DFT results

Task: estimate the r²SCAN result for AgTiS2 [P6_3/mmc].
Answer: principal component of the electric field gradient at the sulfur site 5.04 ×10²¹ V/m², sulfur electric field gradient (EFG) asymmetry parameter 0.00, S quadrupolar coupling magnitude 8.46 MHz and position of the highest-frequency peak in the sulfur NQR spectrum 4.23 MHz

Q: What does r²SCAN give for TiPd2Au [Pmmn]?
A: The modulus of rigidity is 60.2 GPa, the Young modulus is 163 GPa, the Poisson's ratio is 0.35, the mass per unit volume is 12.3 g/cm³, the bulk modulus under hydrostatic loading is 186 GPa and the Ranganathan–Ostoja-Starzewski anisotropy index is 0.56.

Q: What does r²SCAN+rVV10 give for BaCuScTe2Se [Cmcm] (at T = 300 K)?
A: The lattice thermal conductivity along the a axis within a single 100 nm grain is 2.4 W/m·K, the single-grain lattice thermal conductivity κl (b axis, 100 nm grain) is 1.2 W/m·K and the κL along c in a single 100 nm grain is 1.9 W/m·K.

Q: What does r²SCAN give for WO3 [P2_12_12_1] (at T = 300 K)?
A: The lattice thermal conductivity along the a axis is 7.9 W/m·K, the phonon thermal conductivity along b is 10 W/m·K and the lattice thermal conductivity along the c axis is 5.4 W/m·K.

Task: estimate the r²SCAN result for AcNpN3 [R-3c].
Answer: E_above_hull 0.0 meV atom⁻¹, cohesive energy 5.99 eV atom⁻¹, mass per unit volume 10.85 g/cm³ and ΔHf (incl. SOC) -1.583 eV atom⁻¹

Task: estimate the r²SCAN result for Ti5CuSb3 [P63/mcm].
Answer: ⟨V_Bader⟩(Ti) 11.7 Å³, ⟨V_Bader⟩(Cu) 16.8 Å³ and ⟨V_Bader⟩(Sb) 27.3 Å³

Q: What does r²SCAN+D3(BJ) give for Sb2S3 [P2_1/c]?
A: The softest optical mode frequency at q = 0 (negative if unstable) is 28.56 cm-1.

Task: estimate the r²SCAN result for FeRh3Pt12 [P4/mmm].
Answer: V/N 14.9 Å3/atom

Q: What does PET-OMAD-S (machine-learned potential) give for In4PAs2Sb [P-42m]?
A: The single-crystal elastic constant C44 is 32.68 GPa, the Hill-averaged Poisson ratio is 0.299, the HV (empirical estimate) is 3.672 GPa, the longitudinal acoustic velocity (polycrystalline average) is 3.941 km/s, the transverse acoustic velocity vT in polycrystalline form is 2.112 km/s and the ΘD (elastic) is 228.6 K.

Task: estimate the r²SCAN+rVV10 result for defect stannite CdIn2Te4.
Answer: energy offset between the first and second valence bands 0.00 eV

Task: estimate the r²SCAN result for CaPd5P [P4/mmm].
Answer: N(EF) 0.22 per eV per atom

Q: What does r²SCAN+rVV10 give for C10H14Cl2CoN2O2 [P-1]?
A: The E_above_hull is 167 meV atom⁻¹, the cohesive energy is 4.61 eV atom⁻¹ and the mass per unit volume is 1.81 g/cm³.

Q: What does r²SCAN give for MnZn13 [C2/m]?
A: The Zn–Zn nearest-neighbor distance is 2.51 Å and the distance between the nearest manganese and zinc atoms is 2.52 Å.

Q: What does r²SCAN+rVV10 give for NaLaPo2 [R-3m]?
A: The E_above_hull is 0.0 meV atom⁻¹, the cohesive energy is 3.94 eV atom⁻¹, the mass per unit volume is 6.63 g/cm³ and the ΔHf (incl. SOC) is -1.285 eV atom⁻¹.

Experiment gives AlN (P63mc) a volume of 10.43 Å³/atom (diffraction).
Task: estimate the r²SCAN result for wurtzite AlN [P63mc].
Answer: V/N 10.4 Å3/atom

Q: What does r²SCAN+rVV10 give for C16H12FNO2S [P-1]?
A: The S quadrupolar coupling magnitude is 19.3 MHz, the position of the highest-frequency peak in the sulfur NQR spectrum is 9.64 MHz, the principal component of the electric field gradient at the fluorine site is 22.9 ×10²¹ V/m² and the fluorine electric field gradient (EFG) asymmetry parameter is 0.07.

Q: What does r²SCAN+rVV10 give for the Ti (10-11)–single-layer HfS2 interface (remark: the sheet didn't stay whole)?
A: The work of adhesion W_adh for rigid separation is 3.49 J/m², the vertical distance between the monolayer and the surface is 1.54 Å, the contact work function is 4.14 eV and the vacuum level change (sheet-covered minus bare surface) is 0.917 eV.

Task: estimate the r²SCAN result for Mn5Co6Ge [Immm].
Answer: formation energy from the elements -0.17 eV atom⁻¹

As measured, Fe3O4 (Fd-3m) at ambient pressure has an ordered moment of 3.82 μB (single crystal, for Fe, 298 K, A (tetrahedral) site, 1.2% Ti, room temperature uncertain).
Task: estimate the r²SCAN result for magnetite (Fe3O4) (20 GPa) (remark: doubtful: the run may have ended in a false, metastable or unconverged electronic or spin state).
Answer: largest on-site spin moment 3.928 Bohr magnetons

Task: estimate the r²SCAN result for Zr3NbO [Pm-3m].
Answer: principal component of the electric field gradient at the zirconium site 1.64 ×10²¹ V/m², zirconium electric field gradient (EFG) asymmetry parameter 0.00, Zr quadrupolar coupling magnitude 6.97 MHz, position of the highest-frequency peak in the zirconium NQR spectrum 2.09 MHz, principal component of the electric field gradient at the niobium site 0.00 ×10²¹ V/m² and principal component of the electric field gradient at the oxygen site 0.00 ×10²¹ V/m²

Task: estimate the r²SCAN result for Y2Co3Al [P6_3/mmc].
Answer: ħω_p (intraband, unscreened) 2.59 eV, smallest eigenvalue of the unscreened plasma frequency tensor 2.02 eV, lowest volume plasmon energy Ep 14.95 eV, −ε′/ε″ (633 nm) 0.15, total solar absorptance of an opaque surface 40 % and daylight transmittance of a 10 nm film 23 %

Q: What does r²SCAN give for LaGeSi [Immm]?
A: The Ge quadrupolar coupling magnitude is 43.1 MHz, the position of the highest-frequency peak in the germanium NQR spectrum is 7.00 MHz, the principal component of the electric field gradient at the silicon site is -2.79 ×10²¹ V/m² and the silicon electric field gradient (EFG) asymmetry parameter is 0.76.

Q: What does GGA-PBEsol give for the In(P)^{0} defect (site 1 of 7) in In7GaP7Sb [Cm] (32-atom simulation cell)?
A: The calculated energy gap between occupied and unoccupied states is 0.000 eV.

Q: What does r²SCAN shifted to the HSE06 gap give for ScIrZn4 [F-43m]?
A: The direct absorption coefficient at 589 nm is 35 per μm and the ideal solar cell efficiency for a 0.5 μm thick absorber with direct absorption only is 30.3 %.